First-principles data

r²SCAN gives SrMnN2 (space group Cmce) a mean combined spin moment of each Mn atom and the polarization it induces of 2.27 μB.
r²SCAN gives La10Sn4O3 (space group I4/mmm) a λ of 0.69, a proportion of the total e-ph coupling strength λ carried by the three lowest-lying branches of 11 %, a superconducting critical temperature T_c of 2.9 K, an anisotropic T_c of 3.0 K, a superconducting transition temperature from the McMillan formula of 3.2 K and a critical temperature T_c estimated with the Allen–Dynes equation of 3.3 K.
HSE06 with spin–orbit coupling gives electrons in Ca2HfZrN4 (space group P2/m) a Seebeck coefficient S at T = 300 K and doping concentration 1e+18 cm⁻³ of -468 μV/K, a Seebeck coefficient S at T = 300 K and doping concentration 1e+19 cm⁻³ of -274 μV/K, a Seebeck coefficient S at T = 300 K and doping concentration 1e+20 cm⁻³ of -109 μV/K and a Seebeck coefficient S at T = 300 K and doping concentration 1e+21 cm⁻³ of -27 μV/K.
r²SCAN predicts that SnZn4Se5 (space group Imm2) (+1% (001) biaxial strain) has a softest optical mode frequency at q = 0 (negative if unstable) of 25.79 cm^-1, a mean electronic dielectric constant ε_∞ of 7.418 and a zero-frequency electronic refractive index (directional average) of 2.724.
r²SCAN predicts that Ti5Co (space group P63/mmc) has a density of states within about 0.4 eV of the Fermi energy of 1.136 states/eV per atom.
r²SCAN gives Ni8Pt2Ge (space group C2/m) a Ni 3d PDOS per atom integrated over occupied states of 8.8, an occupied Ni 3d band center relative to the Fermi level of -2.10 eV, a Pt 5d PDOS per atom integrated over occupied states of 9.0, an occupied Pt 5d band center relative to the Fermi level of -3.95 eV, a Ge 4s PDOS per atom integrated over occupied states of 1.5 and an occupied Ge 4s band center relative to the Fermi level of -10.08 eV.
HSE06 gives Na3Fe2SbO6 (space group C2/m) a max. abs. magnetic moment per Fe atom (within atomic spheres) of 3.50 μB.
LDA gives CsAu (space group Fm-3m) a volume per atom of 41.2 Å³/atom. When CsAu (Pm-3m) is measured, the volume is 38.60 Å³/atom (293 K, diffraction).
a search for surface states (r2SCAN+rVV10) predicts that aluminum arsenide (AlAs) has a calculated extent of unoccupied surface states into the band gap of 0.47 eV, a calculated intrusion of filled surface bands into the bulk gap of 0.00 eV and a calculated part of the energy gap E_g taken up by surface states of 0.47 eV.
r2SCAN+rVV10 predicts that glassy In0.83Si0.17O1.58 (remark: a learned potential made the glass; this method failed its lab check; its conductivities tend to be low) has a κ_AF at 300 K of 0.707 W/(m K) and a thermal diffusivity a (T = 300 K) of 0.294 mm²/s.
r²SCAN predicts that Ag5In2O6 (space group P-31m) has a L* value of 52, a color coordinate a* of -1, a CIE 1976 b* coordinate of -2 and a CIELAB chroma of 2.
r²SCAN predicts that the (11-20) surface of La3ZnIn2 (space group P-3m1) (8.1 Å film) has an average nearest-neighbor distance ⟨d_NN⟩ of 3.284 Å, an extent of the slab's atomic coordinates along the surface normal of 6.128 Å and a shortest interatomic distance d_min of 3.146 Å.
HSE06 predicts that a Ca_Al-Zn_Al pair in alpha-aluminum oxide (space group R-3c) has an ε(0/1-) − E_v of 1.30 eV, an E_c − ε(0/1-) of 6.80 eV, an ε(1-/2-) − E_v of 1.91 eV and an E_c − ε(1-/2-) of 6.19 eV.
r²SCAN gives CuGa2AsSe2 (space group I-4m2) (at 600 K) an ω at 50% κ_ph accumulation of 37 cm^-1 and an ω at 90% κ_ph accumulation of 94 cm^-1.
r²SCAN gives Ti3NbSiC2 (space group Cmcm) a volume per atom of 12.9 Å³/atom.
r²SCAN predicts that fassinaite (Pb2(CO3)(S2O3)) has a 44 component of the elastic stiffness tensor in Voigt notation of 26.0 GPa, a 55 component of the elastic stiffness tensor in Voigt notation of 19.5 GPa and a 66 component of the elastic stiffness tensor in Voigt notation of 14.9 GPa.
r²SCAN predicts that Ra2PaAmO6 (space group Fm-3m) has an Am spin moment magnitude (with SOC) of 5.15 μB.
GGA-PBEsol gives ZrMo2N3 (space group P-6m2) (remark: doubtful) a ρ_ab (phonon-limited, 300 K) of 46.55 μΩ-cm, a c-axis ρ_e-ph at 300 K of 430.3 μΩ-cm, an electron-phonon coupling parameter of 0.864 and an electron mean free path λ (300 K) of 2.711 nm.
r2SCAN+U predicts that MgFe2F6 (space group Pnnm) has an electron m* (∥ b) of 0.95 m_e, an electron m* (∥ a) of 1.1 m_e and an effective electron mass in the c direction of 1.2 m_e.
r²SCAN predicts that GaNb3O9 (space group Pmc21) has an E_f of -2.65 eV per atom.
PET-OMat-S (machine-learned potential) predicts that Ta2CN (space group P3m1) has a softest optical mode frequency at q = 0 (negative if unstable) of 72.29 cm^-1.
r2SCAN+U gives Mg31NiO32 (space group Pm-3m) (at T = 300 K) an ω at 50% κ_ph accumulation of 73 cm^-1 and an ω at 90% κ_ph accumulation of 347 cm^-1.
r²SCAN predicts that ThFeIr2 (space group P4/mmm) has a volume per atom of 17.7 Å³/atom.
r2SCAN+rVV10 predicts that In3SbTe3 (space group Cm) has a G of 15 GPa and a Young modulus of 38 GPa.
r²SCAN predicts that barium fluorapatite (Ba5(PO4)3F) has a r²SCAN energy gap without spin-orbit interaction of 5.87 eV.
HSE06 gives TlMnFeCl5 (space group P-1) a max. abs. magnetic moment per Mn atom (within atomic spheres) of 4.47 μB and a max. abs. magnetic moment per Fe atom (within atomic spheres) of 3.49 μB.
r2SCAN+rVV10 predicts that Mg4Cd10SnTe16 (space group I-42m) has an E_f of -0.58 eV per atom.
r2SCAN+U predicts that NiSbO4 (space group I41md) has a G of 89.9 GPa, a Young modulus of 232 GPa, a negative ratio of transverse to axial strain of 0.29, a D_calc of 6.37 g/cm^3, an inverse volume compressibility of 182 GPa and a Ranganathan–Ostoja-Starzewski anisotropy index of 1.5.
r2SCAN+rVV10 with HSE06 band edges predicts that the hexagonal Mg(0001)/tetragonal KAlF4(001) interface (remark: this method failed a lab check: a barrier's change between two metals on one substrate) has a Schottky barrier height for electrons of 5.11 eV and a Schottky barrier height for holes of 4.59 eV.
HSE06 predicts that Cu3MnO6 (space group P21/c) has a calculated bandgap of 0.00 eV.
HSE06 predicts that a Si_In-V_P pair in indium(III) phosphide (InP) has an E_b (positive means attraction) for p-type limit, E_F = E_v of -1.06 eV, an E_b (positive means attraction) for E_F = E_v + E_g/2 of -0.53 eV, an E_b (positive means attraction) for n-type limit, E_F = E_c of 0.18 eV and an E_b (positive means attraction) for neutral defects of 0.58 eV.
HSE06 with spin–orbit coupling gives BaAg2SiSe4 (space group I-42m) a n_i at 600 K of 9.3e+13 per cm³ and a n_i at 900 K of 8.9e+15 per cm³.